Computed values

Crystal	Symmetry	System	Method	Remark	Result	experiment
Pb3SnTe4	Pm-3m	-	HSE06 + spin-orbit coupling	-	undoped electrical conductivity over relaxation time at 300 K 2.7 ×10¹⁸ per Ω m s; undoped electrical conductivity over relaxation time at 600 K 4.2 ×10¹⁸ per Ω m s; undoped electrical conductivity over relaxation time at 900 K 6.5 ×10¹⁸ per Ω m s	-
CaCoF5	P21/c	-	r²SCAN+U	-	TMF 141 K; Curie–Weiss temperature -145 K; total magnon bandwidth W_mag 18 meV; highest magnon speed 10 km/s; slowest spin-wave velocity vsw 0.81 km/s	-
zinc-blende BAs	-	-	DD-r²SCANH	-	calculated E_gap 1.87 eV	band gap = 1.82 eV (cubic (zinc blende), single crystal, 300 K, UV-visible absorption)
SrGaSbO5	P-1	no spin	DFT (r2SCAN)	-	bulk modulus 103 GPa	-
Ge4Se9	Pca2_1	-	r²SCAN+rVV10	-	average atomic basin volume of germanium from Bader analysis 15.2 Å3; average atomic basin volume of selenium from Bader analysis 35.1 Å3	-
Sr2Zn3In5	P-4m2	-	DFT (r2SCAN)	-	ħω_p 4.85 eV; rms band velocity at the Fermi level 8.33 ×10⁵ m/s; resistivity–mean free path product (ρλ) 18.1 ×10⁻¹⁶ Ω m²; lowest Drude plasma frequency 4.00 eV; plasma frequency along the direction where it is highest 5.22 eV; electrical resistivity times electron mean free path (ρ·λ) for transport along the best axis 15.7 ×10⁻¹⁶ Ω m²	-
RbPdF6	R-3m	(11-20)-oriented surface, 7.7 Å thick film	DFT (r2SCAN)	-	DOS within ~0.2 eV of EF 1.537 states/eV per atom	-
Ca2Gd2NiMnO8	Cm	-	r²SCAN+U	-	hole effective mass along the b axis 0.51 m_0; mh* (∥ c) 0.53 m_0; a-axis hole effective mass 33 m_0	-
Sr8P2N3	C2/m	-	r²SCAN+rVV10	-	P 3p PDOS per atom integrated over occupied states 4.9; EF-referenced center of mass of the occupied P 3p partial DOS -1.98 eV; N 2p PDOS per atom integrated over occupied states 4.8; EF-referenced center of mass of the occupied N 2p partial DOS -1.85 eV	-
Fm-3m Li2Te(111) on Fm-3m Mg2Sn(111)	-	-	r²SCAN+rVV10 with HSE06 band edges	-	valence-band edge of Li2Te above that of Mg2Sn -2.62 eV; conduction-band edge of Li2Te above that of Mg2Sn 0.259 eV	-
MgPd5Bi	P4/mmm	-	DFT (r2SCAN)	-	absolute value of eQV_zz/h at the bismuth nucleus 230 MHz; highest NQR transition frequency for Bi 38.3 MHz	-
Cu5Si2Te7	C2	-	r²SCAN+rVV10	-	EF-referenced center of mass of the occupied Te 5p partial DOS -3.36 eV	-
Cd4OF6	P4_2/nmc	free carriers (electrons)	HSE06 + spin-orbit coupling	-	S at carrier concentration 1e+18 cm⁻³ and T = 900 K -514 uV/K; S at carrier concentration 1e+19 cm⁻³ and T = 900 K -318 uV/K; S at carrier concentration 1e+20 cm⁻³ and T = 900 K -140 uV/K	-
cubic perovskite RbNiF3	-	-	r²SCAN+U	without LO-TO splitting	maximum zone-center phonon frequency (no LO-TO splitting) 388 cm-1	-
AgP3	I-42d	(112)-oriented surface	DFT (r2SCAN)	may be polar	surface energy per unit area 0.59 J/m^2	-
RuIrF6	R-3	at 600 K	DFT (r2SCAN)	-	50% thermal conductivity accumulation frequency at 100 nm grain size 76 cm-1; 90% thermal conductivity accumulation frequency at 100 nm grain size 180 cm-1	-
Bi2Ti2O7	C2/m	vanadium replacing titanium	r²SCAN with HSE06 band edges	-	ε(+1/0) − Ev 2.56 eV; Ec − ε(+1/0) 1.29 eV; ε(0/-1) − Ev 2.80 eV; Ec − ε(0/-1) 1.06 eV	-
AuCr3O8	C2/m	-	r²SCAN+U	-	electron effective mass mn* (density of states) 7.6 m_0; conduction band effective density of states Nc at 300 K 5.3e+20 cm⁻³; CB1–CB2 separation within the CBM spin channel 0.01 eV; effective hole mass 2.7 m_0; valence-band density-of-states effective mass 2.8 m_0; NV (300 K) 1.1e+20 cm⁻³	-
(Ag0.125Cu0.875)2ZnSiS4	Pc	randomly mixed alloy	hybrid DFT (HSE06)	-	energy gap Eg from the VBM to the CB valley at k ≈ (0.42, 0.02, −0.44) 3.34 eV	-
Sc3HfAl8	P3m1	-	DFT (r2SCAN)	-	Sc 3d partial density of states at the Fermi level per eV per Sc atom 0.90; Hf 5d partial density of states at the Fermi level per eV per Hf atom 0.98; Al 3p partial density of states at the Fermi level per eV per Al atom 0.16	-
K3Mg2F7	I4/mmm	-	r²SCAN shifted to the HSE06 gap	-	energy at which direct absorption first reaches 1 per micrometre 9.22 eV; calculated absorption onset energy minus bandgap 0.21 eV; energy at which direct absorption first reaches 10 per micrometre 9.75 eV; absorption coefficient at 589 nm from direct transitions 0.00 per μm; ideal solar cell efficiency η (thickness L = 0.5 μm, direct absorption) 0.0 %	-
Sr2MnGeSe5	Cmc2_1	-	r²SCAN+rVV10	-	shortest Ge–Se bond length 2.34 angstrom; shortest Mn–Se bond length 2.52 angstrom; shortest Sr–Se bond length 3.02 angstrom	-
ZrGeO4	I4_1/amd	+0.5% biaxial strain parallel to (001)	PET-MAD-S 1.6 (machine-learned potential)	-	V/N 11.9 Å³ per atom	unstrained ZrGeO4 (I41/a): volume = 10.41 Å³/atom (diffraction)
Au(111)/MoC(10−10)	-	-	r²SCAN+rVV10	-	reversible work per unit area to separate the interface into two free surfaces 2.47 J/m^2; min(W_sep, 2γ_metal) 2.45 J/m^2; Young's contact angle 0 °; interface distance d_int 1.95 angstrom	-
HoAl3Cl12	P3112	-	hybrid DFT (HSE06)	4f levels left out	calculated E_gap 5.76 eV	-
TaSi2	Cmcm	-	r²SCAN+SOC	-	DOS within ~0.2 eV of EF 0.365 states/eV per atom	-
AgScSnS4	Imma	-	DFT (r2SCAN)	-	shortest Ag–S bond length 2.48 angstrom; shortest Sn–S bond length 2.56 angstrom; shortest Sc–S bond length 2.58 angstrom	-
Gd3Ni7B2	P6_3/mmc	-	DFT (r2SCAN)	-	ΔEf -0.44 eV/atom	-
YHf2F11	Ibam	-	DFT (r2SCAN)	-	principal EFG component Vzz at the Y site 5.87 ×10²¹ V/m²; quadrupole asymmetry parameter for yttrium 0.24; principal EFG component Vzz at the Hf site -14.9 ×10²¹ V/m²; quadrupole asymmetry parameter for hafnium 0.25; absolute value of eQV_zz/h at the hafnium nucleus 1211 MHz; highest NQR transition frequency for Hf 258 MHz	-
CaHfZn2	P4/mmm	-	DFT (r2SCAN)	-	absolute value of eQV_zz/h at the hafnium nucleus 1776 MHz; highest NQR transition frequency for Hf 381 MHz; principal EFG component Vzz at the Zn site 1.46 ×10²¹ V/m²; quadrupole asymmetry parameter for zinc 0.00; absolute value of eQV_zz/h at the zinc nucleus 4.30 MHz; highest NQR transition frequency for Zn 1.29 MHz	-
Cs2NaFeF6	Fm-3m	-	r²SCAN + spin-orbit coupling	-	MAE per unit volume -0.027 MJ/m³; E_MCA -0.028 meV per magnetic atom	-
Na9ScMo6O24	R-3	-	hybrid DFT (HSE06)	-	calculated E_gap 5.72 eV	-